Calculated properties

According to GGA-PBEsol, AlNaSi (P4/nmm, No. 129) has a density of electronic states g(E) within roughly 0.2 eV on either side of the Fermi level of 0.143 states/eV per atom, a direction-averaged ω_p of 1.977 eV, a ħω_p,ab of 2.405 eV, a direction-averaged ρλ of 59.54 10⁻¹⁶ Ω m², a (ρλ)_ab of 40.99 10⁻¹⁶ Ω m² and a bulk resistivity × MFP, c direction of 629.8 10⁻¹⁶ Ω m².
According to PW91, Ag ((001) in-plane biaxial strain of -1%) has a density of electronic states g(E) within roughly 0.2 eV on either side of the Fermi level of 0.260 states/eV per atom, a ⟨v_F⟩ of 14.27 10⁵ m/s, a direction-averaged ω_p of 9.256 eV, a ħω_p,ab of 9.255 eV, a ħω_p,c of 9.259 eV and a direction-averaged ρλ of 8.336 10⁻¹⁶ Ω m². When unstrained Ag (Fm-3m) is measured, the plasma energy is 9.17 eV (Drude fit to measured dielectric function), the plasma energy is 9.02 eV (Drude fit to optical data) and the plasma energy is 9.1 eV (Drude model parameter).
According to r²SCAN, Al₃Ag (I4/mmm, No. 139) has a density of electronic states g(E) within roughly 0.2 eV on either side of the Fermi level of 0.310 states/eV per atom and a ⟨v_F⟩ of 13.97 10⁵ m/s.
At the r²SCAN level, TiN (+2.4% uniaxial strain parallel to [111]) shows a density of electronic states g(E) within roughly 0.2 eV on either side of the Fermi level of 0.415 states/eV per atom, a ⟨v_F⟩ of 7.142 10⁵ m/s, a direction-averaged ω_p of 7.752 eV, a ħω_p,ab of 7.853 eV, a ħω_p,c of 7.547 eV and a direction-averaged ρλ of 6.054 10⁻¹⁶ Ω m². In experiments on unstrained TiN (Fm-3m), the plasma energy is 7 eV.
According to r²SCAN, PdTe₂ (P3̄m1, No. 164) (at a pressure of 1 GPa) has a density of electronic states g(E) within roughly 0.2 eV on either side of the Fermi level of 0.461 states/eV per atom, a ⟨v_F⟩ of 6.655 10⁵ m/s, a direction-averaged ω_p of 5.512 eV, a ħω_p,ab of 5.682 eV, a ħω_p,c of 5.155 eV and a direction-averaged ρλ of 13.70 10⁻¹⁶ Ω m². In the lab, PdTe2 (P-3m1) at ambient pressure shows a plasma energy of 4.5 eV (in the basal plane, 10 K, infrared reflectivity). In the lab, PdTe2 (P-3m1) shows a plasma energy of 4.5 eV (roughly, in the basal plane, at a low temperature, from the optical conductivity's spectral weight, on a single crystal).
At the GGA-PBEsol level, D022 TaAl3 (I4/mmm) shows a density of electronic states g(E) within roughly 0.2 eV on either side of the Fermi level of 0.157 states/eV per atom, a ⟨v_F⟩ of 3.497 10⁵ m/s, a direction-averaged ω_p of 1.979 eV, a ħω_p,ab of 1.930 eV, a ħω_p,c of 2.072 eV and a direction-averaged ρλ of 50.14 10⁻¹⁶ Ω m².
According to GGA-PBE, TaAlC₂ (R3̄m, No. 166) has a density of electronic states g(E) within roughly 0.2 eV on either side of the Fermi level of 0.158 states/eV per atom and a ⟨v_F⟩ of 7.407 10⁵ m/s.
At the WC level, B2 AlCo (Pm3̄m, No. 221) (at a pressure of 5 GPa) shows a density of electronic states g(E) within roughly 0.2 eV on either side of the Fermi level of 0.398 states/eV per atom, a ⟨v_F⟩ of 3.305 10⁵ m/s, a direction-averaged ω_p of 4.083 eV and a direction-averaged ρλ of 17.00 10⁻¹⁶ Ω m².
According to PBE+rVV10L, rock-salt SnP (Fm-3m) has a density of electronic states g(E) within roughly 0.2 eV on either side of the Fermi level of 0.326 states/eV per atom, a ⟨v_F⟩ of 13.68 10⁵ m/s, a direction-averaged ω_p of 8.696 eV and a direction-averaged ρλ of 9.098 10⁻¹⁶ Ω m².
According to r²SCAN, A15 IrV₃ (Pm3̄n, No. 223) has a density of electronic states g(E) within roughly 0.2 eV on either side of the Fermi level of 0.509 states/eV per atom.
According to GGA-PBE, Pd (+2.25% biaxial strain parallel to (001), zero out-of-plane strain) has a density of electronic states g(E) within roughly 0.2 eV on either side of the Fermi level of 2.224 states/eV per atom, a ⟨v_F⟩ of 2.785 10⁵ m/s, a direction-averaged ω_p of 7.107 eV, a ħω_p,ab of 7.104 eV, a ħω_p,c of 7.113 eV and a direction-averaged ρλ of 4.241 10⁻¹⁶ Ω m². Measurements on unstrained Pd (Fm-3m) find a plasma energy of 6.5 eV (crystalline, Drude fit), a plasma energy of 5.5 eV and a plasma energy of 5.67 eV (from infrared Drude fit, optical).
At the GGA-PBE level, AlCu₂Ni (P2/m, No. 10) shows a density of electronic states g(E) within roughly 0.2 eV on either side of the Fermi level of 0.451 states/eV per atom, a ⟨v_F⟩ of 5.344 10⁵ m/s, a VRH shear modulus G of 48.35 GPa, a Hill Young's modulus E_H of 130.7 GPa, a ν_VRH of 0.351 and a speed of sound (longitudinal, polycrystalline) of 5.403 km/s.
At the GGA-PBEsol level, Ru₃Nb₂Ti (P4/mmm, No. 123) shows a density of electronic states g(E) within roughly 0.2 eV on either side of the Fermi level of 0.939 states/eV per atom, a VRH shear modulus G of 76.65 GPa, a Hill Young's modulus E_H of 208.5 GPa, an elastic stiffness c11 of 358.8 GPa, an elastic stiffness c12 of 172.6 GPa and an elastic stiffness c13 of 211.9 GPa.
At the GGA-PBEsol level, ZnAg (R3̄m, No. 166) shows a density of electronic states g(E) within roughly 0.2 eV on either side of the Fermi level of 0.282 states/eV per atom, a ⟨v_F⟩ of 11.79 10⁵ m/s, a VRH shear modulus G of 30.33 GPa, a Hill Young's modulus E_H of 83.41 GPa, an energy relative to the CsCl-type phase of 17.64 meV atom⁻¹ and a ν_VRH of 0.375.
According to r²SCAN, Pt (Fm-3m) has a density of electronic states g(E) within roughly 0.2 eV on either side of the Fermi level of 1.753 states/eV per atom and a ⟨v_F⟩ of 4.270 10⁵ m/s.
According to GGA-PBE, AlRu₂Ti₃ (P4/mmm, No. 123) has a density of electronic states g(E) within roughly 0.2 eV on either side of the Fermi level of 0.619 states/eV per atom.
At the GGA-PBEsol level, L12 Al₃Lu shows a density of electronic states g(E) within roughly 0.2 eV on either side of the Fermi level of 0.320 states/eV per atom, a direction-averaged ω_p of 6.103 eV and a direction-averaged ρλ of 12.47 10⁻¹⁶ Ω m².
According to GGA-PBEsol, Al₂Cu (P4/mmm, No. 123) (fixed IrAl₂ cell) has a density of electronic states g(E) within roughly 0.2 eV on either side of the Fermi level of 0.341 states/eV per atom, a ⟨v_F⟩ of 9.755 10⁵ m/s, a direction-averaged ω_p of 7.847 eV, a ħω_p,ab of 7.602 eV, a ħω_p,c of 8.316 eV and a direction-averaged ρλ of 9.036 10⁻¹⁶ Ω m².
At the GGA-PBEsol level, B2 MgAg (Pm-3m) (at 2.5 GPa) shows a density of electronic states g(E) within roughly 0.2 eV on either side of the Fermi level of 0.271 states/eV per atom, a ⟨v_F⟩ of 12.76 10⁵ m/s, a VRH shear modulus G of 35.03 GPa, a Hill Young's modulus E_H of 92.30 GPa, an elastic stiffness c11 of 103.8 GPa and an elastic stiffness c12 of 74.40 GPa. Measurements on MgAg (Pm-3m) at ambient pressure find a C11 of 85 GPa and a C12 of 56.35 GPa (single crystal, 300 K, ultrasonic pulse-echo).
According to LDA, IrLaGe₃ (I4mm, No. 107) (at a pressure of 6 GPa) has a density of electronic states g(E) within roughly 0.2 eV on either side of the Fermi level of 0.302 states/eV per atom.
At the r²SCAN level, Cr3Si-type AlMo₃ shows a density of electronic states g(E) within roughly 0.2 eV on either side of the Fermi level of 0.431 states/eV per atom.
According to revPBE, WNbC (P4/nmm, No. 129) has a density of electronic states g(E) within roughly 0.2 eV on either side of the Fermi level of 0.510 states/eV per atom.
According to r²SCAN, Nb2CN (P4/mmm) has a density of electronic states g(E) within roughly 0.2 eV on either side of the Fermi level of 0.412 states/eV per atom and a ⟨v_F⟩ of 8.462 10⁵ m/s.
At the GGA-PBEsol level, D022 TiAl3 (I4/mmm) shows a density of electronic states g(E) within roughly 0.2 eV on either side of the Fermi level of 0.430 states/eV per atom, a ⟨v_F⟩ of 4.643 10⁵ m/s, a direction-averaged ω_p of 4.265 eV, a ħω_p,ab of 4.383 eV, a ħω_p,c of 4.018 eV and a direction-averaged ρλ of 14.27 10⁻¹⁶ Ω m².
At the r²SCAN level, Al₆Cu (R3̄, No. 148) (fixed AgAl₆ cell) shows a density of electronic states g(E) within roughly 0.2 eV on either side of the Fermi level of 0.367 states/eV per atom.
At the optB86b-vdW level, MoHfN₂ (P6̄m2, No. 187) shows a density of electronic states g(E) within roughly 0.2 eV on either side of the Fermi level of 0.270 states/eV per atom, a ⟨v_F⟩ of 2.406 10⁵ m/s, a direction-averaged ω_p of 1.973 eV, a ħω_p,ab of 2.284 eV, a ħω_p,c of 1.115 eV and a direction-averaged ρλ of 32.04 10⁻¹⁶ Ω m².
According to optB88-vdW, MoGeC₂ (R3m, No. 160) has a density of electronic states g(E) within roughly 0.2 eV on either side of the Fermi level of 0.392 states/eV per atom and a ⟨v_F⟩ of 3.085 10⁵ m/s.
According to LDA (VWN), AgY (Pm3̄m, No. 221) has a density of electronic states g(E) within roughly 0.2 eV on either side of the Fermi level of 0.658 states/eV per atom and a ⟨v_F⟩ of 5.405 10⁵ m/s.
According to GGA-PBE, a (0001) film of Mo₅W₂ (around 13 Å thick, {111} surface in the parent cubic setting, substitutional Nb on the outermost Mo sites) has a density of electronic states g(E) within roughly 0.2 eV on either side of the Fermi level of 0.867 states/eV per atom.
According to WC, ε-ZrH2 (I4/mmm) has a density of electronic states g(E) within roughly 0.2 eV on either side of the Fermi level of 0.194 states/eV per atom, a ⟨v_F⟩ of 4.545 10⁵ m/s, a direction-averaged ω_p of 3.733 eV, a ħω_p,ab of 3.644 eV, a ħω_p,c of 3.905 eV and a direction-averaged ρλ of 19.36 10⁻¹⁶ Ω m².
At the r²SCAN level, WZrC (P3m1, No. 156) (fixed TiWC cell) shows a density of electronic states g(E) within roughly 0.2 eV on either side of the Fermi level of 0.489 states/eV per atom, a ⟨v_F⟩ of 2.590 10⁵ m/s, a direction-averaged ω_p of 2.480 eV, a ħω_p,ab of 2.526 eV, a ħω_p,c of 2.387 eV and a direction-averaged ρλ of 20.98 10⁻¹⁶ Ω m².
According to LDA, CsCl-type LiAg (Pm-3m) has a density of electronic states g(E) within roughly 0.2 eV on either side of the Fermi level of 0.297 states/eV per atom, a ⟨v_F⟩ of 10.13 10⁵ m/s, a direction-averaged ω_p of 7.927 eV and a direction-averaged ρλ of 8.842 10⁻¹⁶ Ω m².